Calculated properties

Formula & Space group & Functional & Result & experiment \\
\hline
Ca3Co2O6 & No. 15 & r2SCAN+U & pressure coefficient of the band gap dE_g/dP -4.1 meV/GPa; calculated slope of Eg versus the natural logarithm of volume 0.59 eV; calculated volume deformation potential of the minimum direct band gap 0.72 eV; d(log moment)/d(log volume) 0.14; bulk modulus under hydrostatic loading 143 GPa & Ca3Co2O6 (R-3c): bulk modulus = 154 GPa (powder, 295 K, synchrotron XRD in a diamond anvil cell to 32 GPa) \\
InGeF5 & No. 12 & r2SCAN+rVV10 & pressure coefficient of the band gap dE_g/dP 7.8 meV/GPa; calculated slope of Eg versus the natural logarithm of volume -0.19 eV; calculated volume deformation potential of the minimum direct band gap 0.45 eV; bulk modulus under hydrostatic loading 24.5 GPa & - \\
KPbVO4 & No. 62 & DFT (r2SCAN) & pressure coefficient of the band gap dE_g/dP 15.6 meV/GPa; calculated slope of Eg versus the natural logarithm of volume -0.59 eV; calculated volume deformation potential of the minimum direct band gap -0.33 eV; bulk modulus under hydrostatic loading 37.6 GPa & - \\
C6H4Br2S & No. 14 & r2SCAN+rVV10 & pressure coefficient of the band gap dE_g/dP -116 meV/GPa; calculated slope of Eg versus the natural logarithm of volume 1.28 eV; calculated volume deformation potential of the minimum direct band gap 1.25 eV; bulk modulus under hydrostatic loading 11.1 GPa & - \\
V4Mo2O13 & No. 1 & r2SCAN+U & pressure coefficient of the band gap dE_g/dP -11.1 meV/GPa; calculated slope of Eg versus the natural logarithm of volume 0.73 eV; calculated volume deformation potential of the minimum direct band gap 1.25 eV; d(log moment)/d(log volume) -0.09; bulk modulus under hydrostatic loading 66.3 GPa & - \\
C12H12N10NiO4S2 & P-1 & r2SCAN+rVV10 & pressure coefficient of the band gap dE_g/dP -6.7 meV/GPa; calculated slope of Eg versus the natural logarithm of volume 0.10 eV; calculated volume deformation potential of the minimum direct band gap 0.22 eV; d(log moment)/d(log volume) 0.01; bulk modulus under hydrostatic loading 15.6 GPa & - \\
AlP3N3HBr4Cl6 & No. 2 & r2SCAN+rVV10 & pressure coefficient of the band gap dE_g/dP 75.1 meV/GPa; calculated slope of Eg versus the natural logarithm of volume -0.67 eV; calculated volume deformation potential of the minimum direct band gap -0.70 eV; bulk modulus under hydrostatic loading 8.9 GPa & - \\
KSnAsS5 & No. 55 & r2SCAN+rVV10 & pressure coefficient of the band gap dE_g/dP -12.3 meV/GPa; calculated slope of Eg versus the natural logarithm of volume 0.25 eV; calculated volume deformation potential of the minimum direct band gap 0.34 eV; bulk modulus under hydrostatic loading 20.7 GPa & - \\
SrAu(SeO3)2 & C2/c & DFT (r2SCAN) & pressure coefficient of the band gap dE_g/dP 2.1 meV/GPa; calculated slope of Eg versus the natural logarithm of volume -0.08 eV; calculated volume deformation potential of the minimum direct band gap -0.22 eV; d(log moment)/d(log volume) -0.03; bulk modulus under hydrostatic loading 40.8 GPa & - \\
HfOSe & P213 & DFT (r2SCAN) & pressure coefficient of the band gap dE_g/dP -9.7 meV/GPa; calculated slope of Eg versus the natural logarithm of volume 1.36 eV; calculated volume deformation potential of the minimum direct band gap 0.52 eV; bulk modulus under hydrostatic loading 141 GPa & - \\
AgNbTeO6 & No. 163 & DFT (r2SCAN) & pressure coefficient of the band gap dE_g/dP -83.2 meV/GPa; calculated slope of Eg versus the natural logarithm of volume 4.77 eV; calculated volume deformation potential of the minimum direct band gap 4.41 eV; bulk modulus under hydrostatic loading 57.4 GPa & - \\
BaFeBP2O9 & No. 2 & r2SCAN+U & pressure coefficient of the band gap dE_g/dP 9.5 meV/GPa; calculated slope of Eg versus the natural logarithm of volume -0.88 eV; calculated volume deformation potential of the minimum direct band gap -0.96 eV; d(log moment)/d(log volume) 0.02; bulk modulus under hydrostatic loading 91.9 GPa & - \\
SrAl2C2 & P-3m1 & DFT (r2SCAN) & pressure coefficient of the band gap dE_g/dP -0.2 meV/GPa; calculated slope of Eg versus the natural logarithm of volume 0.02 eV; calculated volume deformation potential of the minimum direct band gap 0.47 eV; bulk modulus under hydrostatic loading 122 GPa & - \\
CuMgInTe3 & No. 8 & r2SCAN+rVV10 & pressure coefficient of the band gap dE_g/dP 82.7 meV/GPa; calculated slope of Eg versus the natural logarithm of volume -3.84 eV; calculated volume deformation potential of the minimum direct band gap -3.84 eV; bulk modulus under hydrostatic loading 46.4 GPa & - \\
Ti3O5(SeO3) & P1 & DFT (r2SCAN) & pressure coefficient of the band gap dE_g/dP -17.9 meV/GPa; calculated slope of Eg versus the natural logarithm of volume 1.36 eV; calculated volume deformation potential of the minimum direct band gap 1.42 eV; bulk modulus under hydrostatic loading 75.7 GPa & - \\
Ba2MnSi2O7 & No. 15 & r2SCAN+U & pressure coefficient of the band gap dE_g/dP 36.4 meV/GPa; calculated slope of Eg versus the natural logarithm of volume -2.77 eV; calculated volume deformation potential of the minimum direct band gap -2.58 eV; d(log moment)/d(log volume) 0.01; bulk modulus under hydrostatic loading 76.1 GPa & - \\